At the DFT (r2SCAN) level, Ca2ScSbO6 (C2/m) shows an electron Fröhlich coupling constant of 2.53, a polaron binding energy for electrons of 172 meV, a conduction-band polaron mass of 1.1 mₑ, a dimensionless Fröhlich hole–phonon coupling constant of 4.84, a stabilisation energy of the hole polaron of 345 meV and a mean longitudinal optical phonon energy of 66 meV.
According to DFT (r2SCAN), La(SeO3)F (P2_1/c) has a La 5d electron count per atom (filled states) of 1.0, a La 5d-band center vs. VBM (occupied states) of -3.56 eV, a La 4f electron count per atom (filled states) of 0.2, a La 4f-band center vs. VBM (occupied states) of -2.63 eV, a Se 4p electron count per atom (filled states) of 2.1 and a Se 4p-band center vs. VBM (occupied states) of -4.74 eV.
At the r²SCAN with HSE06 band edges level, a missing La atom (VLa) in La2NBr2F (Ibam) (Δμ at the growth limit of lowest defect ΔHf) (remark: further charges may be stable) shows a formation energy ΔEf with the Fermi level at the center of the bandgap of 4.18 eV.
According to revPBE+D3, Reuss's bound, as under hydrostatic pressure, TiOCl (Pmmn) has a B0 of 35 GPa. Experiment gives TiOCl (Pmmn) a bulk modulus of 31 GPa (orthorhombic layered oxyhalide, ambient-pressure phase, 300 K, synchrotron x-ray powder diffraction).
According to DFT (r2SCAN), a (100)-oriented surface of MoOF3 (Cmcm) has a surface formation energy of 0.09 J/m2.
According to DFT-PBEsol, PtAu3 (C2/m) has a volume of 16.4 Å³/atom.
According to r²SCAN with HSE06 band edges, a Na-on-Ta antisite (NaTa) in NaTa3O8 (sodium tantalum oxide) (Ibam) (8j site at (0.24, 0.26, 0)) has a number of unpaired electrons in the +3 charge state of 1, a number of unpaired electrons in the +2 charge state of 0.00, a number of unpaired electrons in the +1 charge state of 1, a number of unpaired electrons in the 0 charge state of 2 and a number of unpaired electrons in the -1 charge state of 1.
According to SevenNet-0 (machine-learned potential), FeCr2S4 (iron chromium sulfide) (C2/m) (-2.4% biaxial (001) strain at constant perpendicular cell length) has a lowest ω_opt(Γ) (< 0 if imaginary) of 92.59 cm^-1.
According to r²SCAN+rVV10, MoO3 (molybdenum oxide) (Pc) has a single-layer thickness (outermost atoms, center to center) of 6.55 Å, a center-to-center distance between adjacent layers in the bulk of 7.78 Å and a closest atomic contact between neighboring layers of 2.78 Å.
According to hybrid DFT (HSE06), Cu2Ga2Te3S (C2) has a total magnetic moment per atom of 0.00 μB per atom.
At the r²SCAN+rVV10 level, K5CoO2S (P4/mmm) shows a NN Co–O separation of 1.73 Å, a NN K–O separation of 2.58 Å and a NN K–S separation of 3.41 Å.
According to MACE-MPA-0 (machine-learned potential), Pb3SnSSe3 (Cm) has a formation energy from the elements of -0.53 eV/atom.
According to r²SCAN shifted to the HSE06 gap, NaGaWO5 (sodium gallium tungsten oxide) (C2/c) has a static index of refraction (electronic only) of 2.04, a high-frequency relative permittivity of 4.14, a n(589 nm) of 2.11, a double refraction at long wavelengths of 0.037, a birefringence value (Δn) at λ = 589 nm of 0.050 and an Abbe number Vd of 20.
According to DFT (r2SCAN), VMn11Ga2Al2 intermetallic (R-3m) has a V atomic magnetic moment μ(V) of -2.05 Bohr magnetons, a Ga atomic magnetic moment μ(Ga) of -0.06 Bohr magnetons and an Al atomic magnetic moment μ(Al) of -0.07 Bohr magnetons.
At the DFT (r2SCAN) level, Ti2NbIn (P4/mmm) shows a spectral position of the reflectivity minimum of 720 nm and a reflectivity at the dip wavelength of 51 %.
According to r²SCAN with HSE06's shift, amorphous Ta51Al26Ge23 oxide (remark: a learned potential made the glass) has a computed Tauc gap of 4.887 eV and a n at 633 nm of 1.912.
At the DFT (r2SCAN) level, Tb3Ni19B10 (terbium nickel boride) (C2/m) shows a DOS at the Fermi level of 0.52 per eV per atom.
At the DFT (r2SCAN) level, BaNiRhP2 (I-4m2) shows a formation energy from the elements of -0.95 eV/atom.
At the DFT (r2SCAN) level, Mg5Zr7 intermetallic (Cm) shows a B0 of 66 GPa.
At the DFT (r2SCAN) level, RbNa2MnH6 (rubidium sodium manganese hydride) (P2_1/c) shows a hole eff. mass (8° from [10−1]) of 14 mₑ, a mh* along b of 17 mₑ and a hole eff. mass (27° from [101]) of 25 mₑ.
According to r²SCAN shifted to the HSE06 gap+SOC, Sr8AuSb5 (strontium gold antimonide) (I-4) has a computed absorption onset relative to the band gap of 0.14 eV, an absorption threshold for vertical transitions at α = 10 μm⁻¹ of 1.49 eV, an α_dir(589 nm) of 28 per μm and an ideal solar cell efficiency η (thickness L = 0.5 μm, direct absorption) of 26.3 %.
According to r²SCAN+U, LiMg7GeV15O32 (P1) has a volume of 10.6 Å³/atom.
According to EAM (force field), AgCu2 intermetallic (Cmcm) (remark: doubtful: it relaxed to a cell whose proportions differ from the given one's by over 8%) has an elastic-constant Debye temperature TD of 216.9 K.
According to r²SCAN+U+rVV10, RbTl2VBr6 (R-3) has a volume of 34.1 Å³/atom.
At the r²SCAN+rVV10 level, C13H28N2O13 (P1) shows an elastic tensor component C11 of 30.3 GPa, an elastic tensor component C12 of 18.9 GPa, an elastic tensor component C13 of 12.0 GPa, an elastic tensor component C22 of 56.6 GPa, an elastic tensor component C23 of 7.6 GPa and an elastic tensor component C33 of 44.4 GPa.
At the HSE06+D3 level, GeCl3 (R-3) shows a mass density of 2.249 g/cm^3, a mean nearest-neighbour (NN) spacing of 2.122 Å, an a of 6.490 Å, a unit-cell parameter c of 21.74 Å and an avg. 1NN shell distance (Cl site) of 2.122 Å.
At the DFT (r2SCAN) level, CaPd5Sb3 (Cmcm) shows a NN Pd–Sb separation of 2.60 Å and a NN Ca–Pd separation of 3.33 Å.
According to DFT (LDA), MgTlAsCl6 (P312) has a hole effective mass mh* harmonically averaged over directions of 1.586 mₑ, a G_VRH of 7.78 GPa, an aggregate Young's modulus Y (VRH) of 21.01 GPa, an elastic constant C11 of 47.79 GPa and an elastic constant C12 of 28.80 GPa.
According to PET-MAD-S 1.6 (machine-learned potential), Ag2HgSnS3Se (Cm) (+1% uniaxial strain along [010]) has a lowest ω_opt(Γ) (< 0 if imaginary) of 20.57 cm^-1.
According to r²SCAN+rVV10, TlGdSe2 (thallium gadolinium selenide) (R-3m) has a constant-volume specific heat capacity at 298 K of 0.188 J g⁻¹ K⁻¹.
At the GAM level, Chevrel-phase Mo3S4 (applied [11-20]–[0001] shear of +1.5%) shows an energy difference ΔE with respect to the unstrained lattice of 0.324 meV atom⁻¹ and a σ_shear of 0.378 GPa.
According to r²SCAN+rVV10 shifted to the HSE06 gap, TlNpCl5 (thallium neptunium chloride) (C2/c) has an absorption threshold for vertical transitions at α = 1 μm⁻¹ of 3.98 eV, a computed absorption onset relative to the band gap of 0.89 eV, an absorption threshold for vertical transitions at α = 10 μm⁻¹ of 4.53 eV, an α_dir(589 nm) of 0.00 per μm and an ideal solar cell efficiency η (thickness L = 0.5 μm, direct absorption) of 0.9 %.